According to DFT (r2SCAN), trigonal CdHg3Zn4Se8 in P3m1 has an a-axis lattice constant of 4.167 angstrom, a lattice constant c of 27.58 angstrom, a mass density of 6.436 g/cm³, an average nearest-neighbour interatomic distance of 2.524 angstrom, a minimum distance from Hg to its nearest neighbors of 2.631 angstrom and a longest Hg bond length in the first coordination shell of 2.646 angstrom. According to r²SCAN+D3(BJ), substitutional platinum on the bismuth site in tetradymite-type Bi2Se2Te (site fraction 1/14) has an a-axis lattice constant of 4.208 angstrom, a lattice constant c of 29.55 angstrom, an average bond length at the dopant site (6 nearest neighbors) of 2.674 angstrom and a relative change in mean atomic volume of -2.553 %. At the DFT (r2SCAN) level, tetragonal manganese distannide in I4/mcm shows an a-axis lattice constant of 6.765 angstrom. In the lab, MnSn2 (I4/mcm) shows a = 6.66, c = 5.44 Å (CuAl2 type, X-ray diffraction). At the DFT (r2SCAN) level, substitutional sulfur on the oxygen site in monoclinic lithium cuprate in C2/m (site fraction 1/12) shows an a-axis lattice constant of 6.449 angstrom, a b lattice parameter of 2.881 angstrom, a lattice constant c of 5.350 angstrom, an average bond length at the dopant site (6 nearest neighbors) of 2.220 angstrom and a relative change in mean atomic volume of 6.099 %. At the HSE06+D3 level, bcc sulfur hexafluoride (under an applied pressure of 4 GPa) (remark: doubtful: the pseudopotential, basis or grid may have caused an error) shows an a-axis lattice constant of 5.455 angstrom and a mass density of 2.987 g/cm³. When SF6 (Im-3m) at ambient pressure is measured, a = 5.89 Å (190 K, neutron powder diffraction). When SF6 (phase not stated) at ambient pressure is measured, the density is 2.51 g/cm³ (solid).